Calculated properties

Al$_{2}$(SeO$_{3}$)$_{3}$(11$\bar{2}$2) surface (P6$_{3}$/m), terminated by O (out of SeO) over 2 O (out of 3 O), SeO, 2 Al (out of Al$_{2}$SeO), SeO (out of Al$_{2}$SeO), O (out of 3 O), Se (out of SeO) and 3 O, from the bulk band edges / HSE / surface ionization energy: 7.91 eV
SrMgPd$_{2}$Ga (I$\bar{4}$m2) / r²SCAN / volume: 20.9 Å³/atom
Sc$_{2}$Mg$_{2}$IrIn$_{6}$ (P4/mmm) / r²SCAN / elastic constant (C11): 133 GPa / elastic constant (C12): 31.7 GPa / elastic constant (C13): 54.7 GPa / elastic constant (C33): 118 GPa / elastic constant (C44): 48.2 GPa / elastic constant (C66): 40.9 GPa
cubic GaAs, point defect $\mathrm{K_{Ga}}$ / r²SCAN with HSE06 band edges (remark: further charges may be stable) / zero phonon line (hole capture at charge -2): 0.78 eV / mean phonon energy (hole capture at charge -2): 15 meV
Rh$_{2}$SnAs (P2$_{1}$/c) / r²SCAN / computed band gap: 0.00 eV
YVO2(SeO3)2 (Aem2), electrons / HSE06+SOC / Seebeck coefficient at 600 K (doping 1e+18 per cm³): -750 μV/K / Seebeck coefficient at 600 K (doping 1e+19 per cm³): -552 μV/K / Seebeck coefficient at 600 K (doping 1e+20 per cm³): -353 μV/K / Seebeck coefficient at 600 K (doping 1e+21 per cm³): -146 μV/K
ZnIn$_{2}$GeN$_{4}$ (I$\bar{4}$2m) / r²SCAN / bulk over shear modulus: 2.19 / longitudinal sound speed: 6.21 km/s / transverse sound speed: 3.31 km/s / mean sound speed: 3.70 km/s / Debye temperature: 464 K / minimum lattice thermal conductivity: 1.3 W/(m K)
Sb$_{2}$TeS$_{2}$ (Pnma) / r²SCAN+rVV10 / formation energy: -0.23 eV/atom
EuRhF$_{6}$ (P$\bar{1}$) / r²SCAN shifted to the HSE06 gap / computed onset above band gap: 0.00 eV / onset of direct absorption at 10 per μm: 2.29 eV / direct absorption at 589 nm: 0.00 per μm
KMgSb (P4/nmm) / r²SCAN+rVV10 / net magnetic moment: 0.00 μB/atom
rhombohedral magnesium titanate (01$\bar{1}$2)/palmierite-type Ba$_{3}$P$_{2}$O$_{8}$ (0001) / r²SCAN+rVV10 / work of separation: 0.714 J/m² / shortest distance across: 1.99 Å / interface dipole: 2.73 eV
BaPtSb (P6$_{3}$/mmc) / r²SCAN+rVV10 / width of hyperbolic range: 0.45 eV / mean interband ε2 from 800 to 2500 nm: 12
Ga$_{5}$B$_{3}$As$_{8}$ (R3m) / r²SCAN0 / computed smallest direct gap: 1.654 eV
FeCoP (P$\bar{6}$2m) / r²SCAN / volume: 10.8 Å³/atom
Sn2MnTe4 (C2/m), (100) surface, 6.8 Å film / HSE12 / largest spin moment on one atom: 4.367 μB
NiPtGa2 (C2/m) / r²SCAN / permittivity at 633 nm (ε1): -2.8 / permittivity at 633 nm (ε2): 17
Ca3Ga2Ge4O14 (C2), holes / HSE06+SOC (remark: The holes are so heavy that they may hop rather than move in bands, which the calculation assumes) / Seebeck coefficient at 900 K (doping 1e+18 per cm³): 802 μV/K / Seebeck coefficient at 900 K (doping 1e+19 per cm³): 604 μV/K / Seebeck coefficient at 900 K (doping 1e+20 per cm³): 405 μV/K / Seebeck coefficient at 900 K (doping 1e+21 per cm³): 205 μV/K
ZnSb2O4 (P42/mbc) / r²SCAN / bulk modulus: 54 GPa
BaInAsO (Pmc2$_{1}$) / r²SCAN+SOC (remark: The undoped crystal's own electrons and holes change the coefficient by 10 μV/K or more up to 10¹⁸ per cm³ at 600 K and up to 10¹⁹ at 900 K, and the second set's often at heavier doping and lower temperature too. Those values hang on the gap, and on giving electrons and holes the same relaxation time. r2SCAN usually makes a gap too narrow. HSE06 gives these bands a gap of 1.08 eV) / undoped Seebeck coefficient with scattering by density of states (600 K): -533 μV/K / undoped Seebeck coefficient with scattering by density of states (900 K): -371 μV/K
Sr$_{3}$CuGe$_{3}$ (C2/m) / r²SCAN / nearest neighbours (Ge–Ge): 2.48 Å / nearest neighbours (Cu–Ge): 2.56 Å / nearest neighbours (Sr–Ge): 3.08 Å
Bi$_{3}$GaSe$_{6}$ (Cmc2$_{1}$) / r²SCAN+rVV10 / electron mass (along a): 0.20 m_e / electron mass (along b): 0.28 m_e / electron mass (along c): 0.93 m_e
NaCa$_{2}$PbCl$_{8}$ (P2/m) / r²SCAN+rVV10 / mean electron effective mass: 8.00 m_e
CaAl2Si3O10 (Cc) / r²SCAN / electron density of states mass: 0.54 m_e / effective density of conduction states at 300 K: 9.8e+18 per cm³ / distance to the next conduction band: 1.27 eV / hole mass: 14 m_e / hole density of states mass: 15 m_e / effective density of valence states at 300 K: 1.4e+21 per cm³
LaNbO$_{4}$(110) surface (Cmc2$_{1}$), 7.6 Å thick layer / HSE / computed band gap: 5.02 eV; vs measured: LaNbO4 (C2/c): optical gap 4.35 eV (from a fit that allows for excitons, at an unstated temperature, by diffuse reflectance, on a powder)